First-principles data

1T-TiSe$_2$, uniaxial strain ε = +1.5% along [1$\bar{1}$00] / HSE06+D3(BJ) / calculated electronic band gap: 0.00 eV [experimental value: unstrained TiSe2 (P-3m1): band gap 0.07 eV]